AuAlTe2 in I-42d, #122 | PET-MAD-S 1.6+D3(BJ) (machine-learned potential) | E_f -0.32 eV per atom
LaRu2SnN in Cmcm, #63 | r²SCAN | E_f -0.56 eV per atom
ScRh2Zn in P4/mmm, #123 | r²SCAN | E_f -0.81 eV per atom
SnVO3F in Pca2_1, #29 | r2SCAN+rVV10 | E_f -2.43 eV per atom
Sr3NbFe2Se9 in P-3m1, #164 | optB86b-vdW (remark: doubtful: it includes the strain energy of another functional's geometry) | E_f -0.86 eV per atom
Y3RhIr2In3 in P-62m | r²SCAN | E_f -0.82 eV per atom
Sr14Nb6O29 in P1 | r2SCAN+rVV10 | E_f -3.22 eV per atom
Bi4MnSe7 in C2/m, #12 | r2SCAN+rVV10 | E_f -0.51 eV per atom
V3BC2 in C2/m, #12 | r²SCAN | E_f -0.68 eV per atom
In8NP7 in P-4m2, #115 | GGA-PBEsol | E_f -0.14 eV per atom
TaFe5Pt6 in Cmmm, #65 | r²SCAN | E_f -0.43 eV per atom
Fe12Ga2SiGe in I4/mmm, #139, spins ferromagnetic | optPBE-vdW (remark: doubtful: it includes the strain energy of another functional's geometry) | E_f -0.12 eV per atom
LiSr3SbO6 in R-3c, #167 | r²SCAN | E_f -2.62 eV per atom
LaPd2Al4 in Pnma, #62 | r²SCAN | E_f -0.81 eV per atom
Li2NpF8 in I4/mmm | r²SCAN | E_f -3.11 eV per atom
Pb3SnSe2S2 in Pmm2, #25, 1 + 1 superlattice | r²SCAN | E_f -0.59 eV per atom
GaAlTe3 in Cmc2_1, #36 | vdW-DF2 | E_f -0.35 eV per atom
Ag3Zn12Ga in P4/mmm, #123 | r²SCAN | E_f 0.03 eV per atom
TiVCAs in P-3m1, #164 | r²SCAN | E_f -0.84 eV per atom
CuO in Pbcm | r2SCAN+U+rVV10 | E_f -0.79 eV per atom [experimental value: CuO (C2/c): formation enthalpy = -37.1 kcal/mol (298 K)]
Nb6TlIn in Pm-3, 1 + 1 superlattice | GGA-PBEsol | E_f 0.07 eV per atom
CsAgBr2 in Cmcm, #63 | r2SCAN+rVV10 | E_f -1.25 eV per atom
Zn3Fe2Al4Te12 in P1, #1 | r2SCAN+rVV10 | E_f -0.40 eV per atom
Sr2Au3InSn4 in P-4m2, #115 | r²SCAN | E_f -0.55 eV per atom
Sr2Cu2Ga in C2/c, #15 | r²SCAN | E_f -0.19 eV per atom
Sc5Al3C in P6_3/mcm, #193 | BEEF-vdW (remark: doubtful: it includes the strain energy of another functional's geometry) | E_f -0.41 eV per atom
CsCu2Cl2I in P2_1/m, #11 | SevenNet-l3i5 (machine-learned potential) (remark: doubtful: it relaxed to a cell whose proportions differ from the given one's by over 8%) | E_f -0.94 eV per atom
V4Pd in Fmmm, #69 | RPA@r2SCAN (remark: doubtful: it includes the strain energy of another functional's geometry) | E_f -0.09 eV per atom
Y8Bi2Te3S3 in C2/m, #12 | SevenNet-0 (machine-learned potential) | E_f -1.44 eV per atom
Zr2I5F in Amm2 | DFT-LDA | E_f -1.76 eV per atom
wurtzite AlN in P63mc | PBE0 | E_f -1.52 eV per atom [experimental value: formation enthalpy = -302 kJ/mol]
Ti2TaAl9 in I4/mmm, #139 | r²SCAN | E_f -0.42 eV per atom